W2Re2S7Te in Pm was studied in rVV10 (remark: without LO-TO splitting), where its highest Γ-point phonon frequency equals 372 1/cm.
copper molybdate-III (ε_biax = -1.5% in the (010) plane) was studied in DFT-PBEsol (remark: not the ground state; without LO-TO splitting), where its highest Γ-point phonon frequency equals 838 1/cm.
Within DFT-r2SCAN, GeSi in C2/m (remark: without LO-TO splitting) is found to have a highest Γ-point phonon frequency of 495 1/cm. In the lab, Si0.5Ge0.5 (diamond-type random alloy, Fd-3m) shows a highest zone-centre phonon of 490 cm⁻¹ (film, 300 K, Raman scattering).
Within DFT-r2SCAN, Ca2ScNbO6 in P21/c (remark: without LO-TO splitting) is found to have a highest Γ-point phonon frequency of 793 1/cm.